First-principles data

[r2SCAN+rVV10] LaSn3(110) [Pm-3m]/YScO3(001) [Pnma] interface (remark: this method failed a lab check: work of separation): ideal work of separation = 1.18 J m-2
[r2SCAN with HSE06's shift] non-crystalline Zn22.1Ge8.4W7.6O61.8 (remark: a learned potential made the glass): calculated optical band gap Eg from the Tauc plot = 4.07 eV, n(633 nm) = 1.905
[r2SCAN+rVV10] monoclinic MoSbO5 [Cc, No. 9]: calculated density = 5.56 g/cc, energy relative to competing phases = 98 meV atom⁻¹, atomization energy per atom = 5.06 eV atom⁻¹
[r2SCAN meta-GGA] tetragonal BaAg2Ta2O7 [I4/mmm, No. 139]: Pugh ratio (K/G) = 2.58, vl = 5.48 km s⁻¹, sound velocity vT (shear mode) = 2.77 km s⁻¹, Debye sound velocity vD = 3.11 km s⁻¹, θD = 382 K, glass limit of κ_lat = 1.0 W m-1 K-1
[DFT-LDA] tetragonal ordered Hf0.5Zr1.5Pt [P4mm, No. 99]: electronic density of states near the Fermi level (within about 0.2 eV) = 0.521 states/eV per atom
[HSE06+D3] rhombohedral AsCl3 (arsenic(III) chloride) [R-3, No. 148], at 4 GPa: calculated smallest direct gap = 4.560 eV
[r2SCAN shifted to the HSE06 gap] HfTiSnO6 [P42nm]: n(E ⊥ c) at 589 nm = 2.13, n (E ∥ c, λ = 589 nm) = 2.25
[r2SCAN meta-GGA] monoclinic La4Ni3O12 [C2/m, No. 12]: mean atomic volume = 11.6 Å^3/atom
[r2SCAN meta-GGA] Zr6PtIn [Pm-3]: mean atomic volume = 21.2 Å^3/atom
[HSE06 hybrid DFT] L21 MnPd2In: calculated band gap = 0.00 eV
[GAM] hexagonal NbMoPt6 [P-6m2, No. 187]: mean atomic volume = 15.8 Å^3/atom
[r2SCAN meta-GGA] YCo2GeP [I4mm]: ωp = 4.51 eV, square root of the mean-square Fermi velocity = 5.20 ×10⁵ m/s, ρ0λ product = 13.0 ×10⁻¹⁶ Ω m², min. plasma freq. = 3.88 eV, maximum plasma energy ħω_p = 5.57 eV, product of resistivity and electron mean free path along the most favourable axis = 9.09 ×10⁻¹⁶ Ω m²
[r2SCAN meta-GGA] monoclinic Ag3NpS4 [P2/c, No. 13]: Ag 4d projected DOS at the Fermi level (states/eV per Ag atom) = 0.26, Np 6d projected DOS at the Fermi level (states/eV per Np atom) = 0.054, Np 5f projected DOS at the Fermi level (states/eV per Np atom) = 0.50, S 3p projected DOS at the Fermi level (states/eV per S atom) = 0.50
[r2SCAN+rVV10] CoAl(110) on NiGe(111) (MnP structure): ideal work of separation = 3.01 J m-2, adhesion energy Wad (capped at twice the metal's surface energy) = 3.01 J m-2, Young contact angle θY = 83 degrees, interfacial distance = 2.02 Å
[TM] monoclinic Cd2SnGeAs4 [C2, No. 5] (remark: doubtful: it includes the strain energy of another functional's geometry): energy relative to the I-42m ordering = -40.93 meV atom⁻¹
[HSE06 hybrid DFT] SrS [Pm-3m]: calculated band gap = 2.74 eV [measured: SrS (Fm-3m): band gap = 4.1 eV (298 K)]
[r2SCAN meta-GGA] monoclinic Ba2BiIr3O12 [C2/m, No. 12]: Ba 5d projected DOS at the Fermi level (states/eV per Ba atom) = 0.047, Bi 6s projected DOS at the Fermi level (states/eV per Bi atom) = 0.069, Bi 6p projected DOS at the Fermi level (states/eV per Bi atom) = 0.088, Ir 5d projected DOS at the Fermi level (states/eV per Ir atom) = 0.88, O 2p projected DOS at the Fermi level (states/eV per O atom) = 0.23
[HSE06 hybrid DFT] hexagonal HfSi2 (hafnium disilicide) [P6222, No. 180]: lowest Γ-point phonon frequency excluding acoustic modes (imaginary reported as negative) = 104.1 cm-1
[r2SCAN meta-GGA] tetragonal La2ScGe2 [P4/mbm, No. 127]: net magnetization = 0.11 Bohr magnetons per atom
[HSE06 hybrid DFT] tetragonal BaZrO3 (barium zirconate) [I4/mcm, No. 140], O(i) defect (remark: further charges may be stable): (0/−2) level relative to the valence band maximum = 2.62 eV, (0/−2) level's depth below the conduction band minimum = 2.08 eV
[r2SCAN meta-GGA] tetragonal Ga6AlN7 [I-4m2, No. 119]: ΔEf = -0.78 eV atom⁻¹
[r2SCAN meta-GGA] Rb2SrNpO4 [P2/m]: Nv at room temperature = 3.5e+20 cm⁻³, energy separation to the next valence band of the same spin = 0.20 eV, energy distance to the opposite-spin VBM = 2.26 eV
[r2SCAN+rVV10 with HSE06 band edges] tetragonal CuIn3P2Te2 [P-4m2, No. 115], O(P) defect, in the growth that favours it most (remark: further charges may be stable): ΔEf(q = 0) with the Fermi energy at the VBM = 2.63 eV, ΔEf(q = -1) with the Fermi energy at the VBM = 2.86 eV
[r2SCAN+rVV10] 3R-niobium disulfide: pressure coefficient of the highest-frequency mode = 4.7 cm-1/GPa, γi of the highest-frequency mode = 0.46, minimum mode Grüneisen parameter for frequencies at or above 50 cm-1 = 0.17, bulk modulus (K) = 38 GPa [measured: bulk modulus = 57 GPa (3-layer polytype, powder X-ray diffraction in a diamond anvil cell to 14 GPa)]
[r2SCAN meta-GGA] hexagonal YHf3N4 [P63/mmc, No. 194]: mean atomic volume = 12.2 Å^3/atom
[r2SCAN+rVV10] CsNaAg2Cl4 [I222]: magnitude of the Cl quadrupole coupling constant = 21.1 MHz, frequency of the uppermost Cl NQR line = 10.6 MHz
[r2SCAN meta-GGA] Ba5Si2Te [I4/mcm]: Vzz(Si) = 3.80 ×10²¹ V/m², η of the EFG at Si = 0.33, Vzz(Te) = 8.90 ×10²¹ V/m², η of the EFG at Te = 0.00
[SevenNet-0 (machine-learned potential)] tetragonal PdCo8 [I4/mmm, No. 139], +2% biaxial strain in the (001) plane: strain energy = 4.504 meV atom⁻¹, avg. in-plane stress (+ = tension) = 3.060 GPa
[r2SCAN meta-GGA] trigonal CaLaPt2Zn2 [P-3m1, No. 164]: N(EF) with SOC = 0.54 per eV per atom, atomization energy per atom with SOC = 4.06 eV atom⁻¹
[r2SCAN meta-GGA] tetragonal BaCu2O4 [I41/a, No. 88], at 600 K: cubic-to-harmonic force ratio in percent at classical thermal displacements = 23, percentage contribution of four-phonon processes to the scattering of heat-carrying phonons = 9, tunnelling contribution as a percentage of thermal conductivity = 12
[r2SCAN+rVV10] K2Mg(CO3)2·4H2O [P21/c]: Pugh ratio (K/G) = 3.07, vl = 4.75 km s⁻¹, sound velocity vT (shear mode) = 2.26 km s⁻¹, Debye sound velocity vD = 2.54 km s⁻¹, θD = 352 K, glass limit of κ_lat = 1.1 W m-1 K-1
[r2SCAN meta-GGA] cubic AlTi4Mo16S32 [P-43m, No. 215]: calculated density = 4.74 g/cc, energy relative to competing phases = 100 meV atom⁻¹, atomization energy per atom = 4.86 eV atom⁻¹, electronic density of states at the Fermi level N(EF) = 0.30 per eV per atom